r2SCAN+rVV10 gives amorphous silicon aluminum oxynitride (Al/(Si+Al) = 0.32, N/(N+O) = 0.49) (remark: a learned potential made the glass; this method failed its lab check; its conductivities tend to be low) a Allen-Feldman thermal conductivity (100 K) of 0.486 W/(m K), a Allen-Feldman thermal conductivity (150 K) of 0.761 W/(m K), a Allen-Feldman thermal conductivity (200 K) of 0.969 W/(m K), a Allen-Feldman thermal conductivity (250 K) of 1.12 W/(m K), a Allen-Feldman thermal conductivity (400 K) of 1.40 W/(m K) and a Allen-Feldman thermal conductivity (500 K) of 1.49 W/(m K). r2SCAN gives hexagonal BrK₃Mo₂O₇ in P6₃/mmc a distance to the next valence band of 0.00 eV. r2SCAN gives rhombohedral Pd₆Zn in R3̄m a reflectance (450 nm) of 58 %, a reflectance (550 nm) of 63 %, a reflectance (633 nm) of 65 % and a reflectance (650 nm) of 65 %. r2SCAN+rVV10 gives trigonal BiInS₂ in P3m1 an energy above hull of 215 meV/atom, a cohesive energy of 3.20 eV/atom, a density of 5.48 g/cm³ and a formation energy with spin-orbit coupling of -0.286 eV/atom. r2SCAN+rVV10 predicts that a configurationally random alloy of MoS₁.₄₈₇O₀.₅₁₃ in R3m has a volume of 16.9 Å³/atom. r2SCAN predicts that rhombohedral MgS in R3m (remark: signs depend on the cell's orientation) has a piezoelectric strain coefficient (d15) of 8.5 pC/N, a piezoelectric strain coefficient (d22) of 1.9 pC/N, a piezoelectric strain coefficient (d31) of 3.9 pC/N and a piezoelectric strain coefficient (d33) of -8.1 pC/N. r2SCAN predicts that CaRh2Ge2 in I4/mmm has a bulk modulus of 113 GPa. r2SCAN gives TiPd7Cu4 in P-3m1 an electrons per atom (filled shells, Ti 3d) of 2.7, a band centre from the Fermi level (filled shells, Ti 3d) of -3.05 eV, an electrons per atom (filled shells, Pd 4d) of 9.4, a band centre from the Fermi level (filled shells, Pd 4d) of -2.88 eV, an electrons per atom (filled shells, Cu 3d) of 9.8 and a band centre from the Fermi level (filled shells, Cu 3d) of -2.29 eV. r2SCAN gives orthorhombic Cu₃GaSr in Imma an energy of formation of -0.15 eV/atom. r2SCAN+SOC predicts that holes in orthorhombic O₈P₂W in Pnma (remark: The holes are so heavy that they may hop rather than move in bands, which the calculation assumes) has a Seebeck coefficient at 900 K (doping 1e+18 per cm³) of 796 μV/K, a Seebeck coefficient at 900 K (doping 1e+19 per cm³) of 598 μV/K, a Seebeck coefficient at 900 K (doping 1e+20 per cm³) of 400 μV/K and a Seebeck coefficient at 900 K (doping 1e+21 per cm³) of 201 μV/K. PBEsol predicts that monoclinic Al₂PtRh₂Ti₂ in P2₁/m (superlattice period 2 + 2) has a volume of 15.4 Å³/atom. r2SCAN+U predicts that CaFe2(HPO4)(PO4)2 in P21/c has a volume of 10.9 Å³/atom. r2SCAN gives ferroelectric Al₃F₁₉Pb₅ a volume of 13.7 Å³/atom. When it is measured, the volume is 13.38 Å³/atom (160 K, diffraction). r2SCAN+rVV10 shifted to the HSE06 gap gives rhombohedral C₁₂H₃₀IKN₆O₆ in R3̄ a refractive index at long wavelengths of 1.61, an electronic permittivity of 2.59, a refractive index at 589 nm of 1.63, a birefringence at long wavelengths of 0.007, a birefringence at 589 nm of 0.007 and a Abbe number of 46. r2SCAN+DMFT at 600 K with a fixed double counting predicts that orthorhombic Co₅GeMn₆ in Cmmm has a resistivity's change with a tenth of the assumed scattering rate of 2 %, a paramagnet's power factor at 600 K by DMFT of 0.1 μW/(cm K²) and a paramagnet's electronic thermal conductivity at 600 K by DMFT of 10.6 W/(m K). r2SCAN+rVV10 predicts that monoclinic Cs₂KTe₄U in P2/m has an electron density of states mass of 6.6 m_e, an effective density of conduction states at 300 K of 4.2e+20 per cm³, a distance to the next conduction band of its spin of 0.06 eV, a hole mass of 1.2 m_e, a hole density of states mass of 1.2 m_e and an effective density of valence states at 300 K of 3.1e+19 per cm³. r2SCAN gives RhIr(BO3)2 in R-3 an electrons per atom (filled shells, O 2p) of 4.9 and a band centre from the valence band top (filled shells, O 2p) of -5.66 eV. r2SCAN predicts that rhombohedral Ba₂IrO₆Ru in R3̄m has a field gradient Vzz (Ru) of -0.71 ×10²¹ V/m², a field gradient's asymmetry (Ru) of 0.00, a quadrupole coupling size (Ru) of 7.93 MHz and a highest NQR line (Ru) of 2.38 MHz. r2SCAN with the coupling to phonons gives monoclinic C₂MoTi₂ in C2/m a Sommerfeld coefficient γ in r2SCAN of 9.21 mJ/(mol K²). r2SCAN gives hexagonal CuGeY in P6₃/mmc a superconducting temperature at other mu star (0.10) of 0.17 K and a superconducting temperature at other mu star (0.16) of 0.00 K. r2SCAN predicts that triclinic GaOPSe₃ in P1 has an energy above hull of 96 meV/atom, a cohesive energy of 3.54 eV/atom and a density of 4.02 g/cm³. r2SCAN+rVV10 with HSE06 band edges gives lithium on the mercury site in cubic HgMg₃Te₄ in P4̄3m (remark: further charges may be stable) a transition level above valence band (0/-1) of 0.35 eV and a transition level below conduction band (0/-1) of 1.64 eV. r2SCAN+rVV10 with HSE06 band edges predicts that the TlSe(110)/Si(100) interface has a valence offset (film less substrate) of 0.351 eV and a conduction offset (film less substrate) of -0.242 eV. r2SCAN gives the Heusler InMgNi₂(100) surface in Fm3̄m (terminated by a half layer of Ni over MgIn) an outer atoms move out from slab middle (Ni) of -0.39 Å.